## orthorhombic HfCs2S3 (space group Cmcm, no. 63)
r2SCAN+rVV10 results
cell volume per atom: 33 Å^3/atom

## monoclinic PdCsBr3 (space group C2/m, no. 12), (100) plane strained biaxially by +3%
DFT-r2SCAN results
cell volume per atom: 39 Å^3/atom

## tetragonal ZnNi12Mn3 (space group P4/mmm, no. 123)
DFT-r2SCAN results
cell volume per atom: 11 Å^3/atom

## monoclinic Ag3Cu (space group C2/m, no. 12)
DFT-r2SCAN results
cell volume per atom: 16 Å^3/atom

## orthorhombic Al2W2S7O (space group Imm2, no. 44)
PET-OMAD-S (machine-learned potential) results
cell volume per atom: 17 Å^3/atom

## monoclinic In5Fe2Hf4 (space group P2/m, no. 10)
DFT-r2SCAN results
cell volume per atom: 20 Å^3/atom

## rhombohedral Mn3Ta2Ge (space group R-3m, no. 166), magnetic moments in a 120° arrangement
AM05 results
cell volume per atom: 13 Å^3/atom

## Mg3Pt2PdGa3 (space group P-62m)
r2SCAN+SOC results
cell volume per atom: 17 Å^3/atom

## trigonal AlMn8Nb2Ta (space group P3m1, no. 156)
DFT-r2SCAN results
cell volume per atom: 14 Å^3/atom

## tetragonal ordered In0.25Ga0.5Al0.25Sb (space group I-4, no. 82)
DFT-r2SCAN results
cell volume per atom: 30 Å^3/atom

## HfMoSi (space group Pnma)
vdW-DF-cx results
cell volume per atom: 16 Å^3/atom

## trigonal AlGaInN3 (space group P3m1, no. 156)
SCAN+rVV10 results
cell volume per atom: 12 Å^3/atom

## tetragonal ZnLa2BaO5 (space group I4/mcm, no. 140)
DFT-PBEsol results
cell volume per atom: 15 Å^3/atom
experiment: volume = 15.38 Å³/atom (diffraction)

## tetragonal Rh2PrP2 (space group P4/nmm, no. 129)
DFT-r2SCAN results
cell volume per atom: 17 Å^3/atom

## Ca2Mg6Zn3 (space group P-62m)
DFT-r2SCAN results
cell volume per atom: 24 Å^3/atom

## cubic BeLi2Si (space group F-43m, no. 216)
WC results
cell volume per atom: 12 Å^3/atom